{"formula": "Al₄RhCeSi₂", "sg": "P4/mmm", "xc": "r²SCAN", "hull distance [meV per atom]": 0.0, "energy of cohesion [eV per atom]": 4.81, "DOS at the Fermi level [per eV per atom]": 0.36, "unenhanced Sommerfeld coefficient γ [mJ/(mol K²)]": 6.80, "density ρ [g/cc]": 4.74, "expt.": "Sommerfeld coefficient 200 mJ/(mol K²) (down to 0.1 K, from the heat capacity)"}